compound & method & unit cell volume \\
\hline
MnSb2 (Pnnm, 6 atoms per cell, 300 K, neutron powder diffraction) & experiment & 137.6 Å³, or 22.93 Å³ per atom \\